## Hg3Ge3Si5O17 (space group P1)
HSE06 results
calculated Eg (direct): 3.21 eV

## MgLiNaGeO₄ (space group Pc)
r2SCAN results
calculated Eg (direct): 4.52 eV

## GdAgTe₂ (space group P3m1)
HSE06 results
calculated Eg (direct): 1.85 eV

## CuKP₂Se₅ (space group P2₁/c)
HSE06 results
calculated Eg (direct): 2.33 eV

## LiCaF3 (space group Pm-3m)
HSE06 results
calculated Eg (direct): 9.15 eV

## ZnNa₂Cl₄ (space group I4̄2m)
HSE06 results
calculated Eg (direct): 6.01 eV

## MoInO₄ (space group C2/m)
HSE06 results
calculated Eg (direct): 2.01 eV

## SnAuKCs (space group I4̄2m)
HSE06 results
calculated Eg (direct): 0.96 eV

## Na6OSe2 (space group I4/mmm)
HSE06+D3 results
calculated Eg (direct): 2.84 eV
crystal density: 2.99 g/cc
energy relative to the most stable decomposition products: 42 meV per atom

## Cu₂CsAs (space group Fd3̄m)
HSEsol results
calculated Eg (direct): 2.23 eV
crystal density: 4.06 g/cc
energy relative to the most stable decomposition products: 168 meV per atom

## BeHF (space group Cmc2₁)
HSE06 results
calculated Eg (direct): 7.14 eV

## LiAsSe2 (space group Cc)
HSE06 results
calculated Eg (direct): 1.24 eV
experiment: band gap 1.11 eV (powder)

## SnBaLi₂Se₄ (space group I4̄2m)
HSE06 results
calculated Eg (direct): 2.61 eV
experiment: band gap 2.18 eV (powder)

## Rb₂Te₃ (space group Cmc2₁)
HSE06 results
calculated Eg (direct): 1.26 eV

## BeBaS₂ (space group I4̄2d)
HSE06 results
calculated Eg (direct): 3.08 eV

## MgNa₂F₄ (space group Pbam)
HSE06 results
calculated Eg (direct): 8.92 eV